Simulation summary

Within DFT-r2SCAN, orthorhombic Cu2 La1 Mg1 in Pmmn, #59 is found to have a field gradient Vzz (La) of 0.36 ×10²¹ V/m², a field gradient's asymmetry (La) of 0.73, a quadrupole coupling size (La) of 1.77 MHz, a highest NQR line (La) of 0.358 MHz, a field gradient Vzz (Mg) of 1.60 ×10²¹ V/m² and a field gradient's asymmetry (Mg) of 0.84.

monoclinic Ge4 Ti3 Y2 in P21/c, #14 was studied in DFT-r2SCAN, where its plasma frequency equals 2.15 eV, its rms Fermi velocity equals 2.43 ×10⁵ m/s, its resistivity times mean free path equals 27.8 ×10⁻¹⁶ Ω m², its lowest plasma frequency equals 1.92 eV, its highest plasma frequency equals 2.29 eV and its resistivity times mean free path along best axis equals 24.8 ×10⁻¹⁶ Ω m².

rhombohedral As1 Ba1 Eu1 I1 in R3m, #160 was studied in DFT-HSE06, where its calculated band gap equals 1.2 eV.

orthorhombic diindium trisulfide in Imm2, #44 was studied in r2SCAN+rVV10, where its gap slope with pressure equals 11.5 meV/GPa, its calculated gap slope with log volume equals -0.33 eV, its calculated least direct gap slope with log volume equals -0.12 eV and its hydrostatic bulk modulus equals 29.0 GPa. In experiments on In2S3 (I41/amd), the bulk modulus is 57 GPa (powder, 300 K, synchrotron X-ray diffraction in a diamond anvil cell). In experiments on In2S3 (spinel, Fd-3m), the pressure slope of the gap is 76 meV/GPa (298 K, indirect gap, optical absorption).

monoclinic Ag1 Ba2 Bi1 O6 in C2/m, #12 was studied in DFT-r2SCAN, where its electrons per atom (filled shells, Ag 4d) equals 9.1, its band centre from the valence band top (filled shells, Ag 4d) equals -3.76 eV, its electrons per atom (filled shells, Ba 5p) equals 5.9, its band centre from the valence band top (filled shells, Ba 5p) equals -10.30 eV, its electrons per atom (filled shells, Bi 6s) equals 1.0 and its band centre from the valence band top (filled shells, Bi 6s) equals -8.68 eV.

Within MACE-MPA-0 (machine-learned potential), rhombohedral Cu1 In1 O1 S1 in R-3m, #166 (remark: without LO-TO splitting) is found to have a highest zone-center phonon of 424 cm-1.

tetragonal Au5 Cu1 Zn4 in P4/mmm, #123 was studied in DFT-r2SCAN, where its wavelength (dip in reflectance) equals 480 nm and its reflectance (dip in reflectance) equals 61 %.

SrC4O4 in I4/mcm was studied in r2SCAN+rVV10, where its volume equals 12 Å³/atom.

PbUSiO6·H2O in P21/c was studied in DFT-r2SCAN, where its energy above hull equals 0.0 meV/atom, its cohesive energy equals 5.48 eV/atom, its density equals 6.47 g/cm³ and its formation energy with spin-orbit coupling equals -2.339 eV/atom. In the lab, PbUSiO6·H2O (P21/c) shows a density of 6.46 g/cm³ (kasolite).

monoclinic silver zinc phosphate in P21, #4 was studied in DFT-r2SCAN, where its r2SCAN gap without the coupling equals 2.51 eV.

Within r2SCAN with HSE06 band edges, interstitial N (N_i) in orthorhombic Mg3 N4 W1 in Pmn21, #31 (remark: further charges may be stable) is found to have a zero phonon line (hole capture at charge -1) of 2.88 eV, a relaxation energy (hole capture at charge -1) of 0.92 eV, an emission peak if radiative (hole capture at charge -1) of 1.96 eV and an emission width at 300 K (hole capture at charge -1) of 0.66 eV.

Within DFT-HSE06, PbZr(PO4)2 in C2/m is found to have a calculated least direct gap of 5.88 eV, a calculated band gap with spin-orbit coupling of 5.29 eV and a calculated least direct gap with spin-orbit coupling of 5.35 eV.

Sr2ZnSi3 in Fmmm was studied in DFT-r2SCAN, where its resistivity times mean free path along worst axis equals 46.0 ×10⁻¹⁶ Ω m².

monoclinic As1 Ge1 P1 in P21, #4 was studied in r2SCAN+rVV10, where its quadrupole coupling size (As) equals 98.0 MHz, its highest NQR line (As) equals 54.7 MHz, its field gradient Vzz (P) equals -6.89 ×10²¹ V/m² and its field gradient's asymmetry (P) equals 0.54.

Within r2SCAN+rVV10, the (001) face of orthorhombic H4 N4 Tc1 V1 in Pbcm, #57 is found to have a surface energy of 0.2 J/m2.

CrB-type vanadium monoboride in Cmcm, #63 was studied in r2SCAN + SOC (remark: The undoped crystal's own electrons and holes change the coefficient by 10 μV/K or more up to 10²¹ per cm³ at 300 K, up to 10²¹ at 600 K and up to 10²¹ at 900 K, and the second set's often at heavier doping and lower temperature too. Those values, of which some even have their sign reversed, hang on the overlap, and on giving electrons and holes the same relaxation time. r2SCAN can close a real gap. HSE06 gives these bands no gap), where its undoped carriers of each sign (300 K) equals 3.5e+21 per cm³, its undoped carriers of each sign (600 K) equals 3.6e+21 per cm³ and its undoped carriers of each sign (900 K) equals 3.8e+21 per cm³.

Within DFT-r2SCAN, tetragonal Cd1 Cs2 H5 Rb1 in I4/mcm, #140 is found to have a hole mass (in the ab plane) of 0.90 m_e and a hole mass (along c) of 1.5 m_e.

Within DFT-r2SCAN, tetragonal Ag2 Cu4 Pt1 in I4/mmm, #139 is found to have a calculated band gap of 0.0 eV.

Within r2SCAN+rVV10, trigonal Mg2 S1 Te1 in P3m1, #156 is found to have a nearest neighbours (Mg–S) of 2.44 Å and a nearest neighbours (Mg–Te) of 2.71 Å.

Within DFT-r2SCAN, CrMnFeAl in R3m is found to have a unscreened plasma energy of free electrons of 2.09 eV, a least unscreened plasma energy over polarisations of 0.89 eV, a lowest plasmon of 17.01 eV, a sunlight absorbed by an opaque piece of 43 %, a daylight through a 10 nm film of 18 % and a width of hyperbolic range of 0.00 eV.

monoclinic K2 O12 P4 Zn1 in Cc, #9 was studied in DFT-r2SCAN (remark: signs depend on the cell's orientation), where its ions' part of the Pockels coefficient (r33) equals -1.08 pm/V, its ions' part of the Pockels coefficient (r13) equals 0.65 pm/V, its ions' part of the Pockels coefficient (r42) equals 0.52 pm/V, its ions' part of the Pockels coefficient (r21) equals 0.23 pm/V, its ions' part of the Pockels coefficient (r51) equals 0.21 pm/V and its ions' part of the Pockels coefficient (r53) equals -0.15 pm/V.

trigonal N2 Ra2 Sr1 in P-3m1, #164 was studied in r2SCAN+rVV10, where its exfoliation energy equals 23.7 meV/Å², its exfoliation energy equals 63 meV/atom and its exfoliation energy from a better stacking equals 23.9 meV/Å².

Within r2SCAN+U, NaUO(PO4) in C2/c is found to have an energy above hull of 31 meV/atom and a density of 5.24 g/cm³.

tetragonal Ni1 Si1 Zn2 in I-4m2, #119 was studied in PET-OMat-S (machine-learned potential), where its lowest optical phonon at the zone centre (negative if imaginary) equals 128.1 cm⁻¹.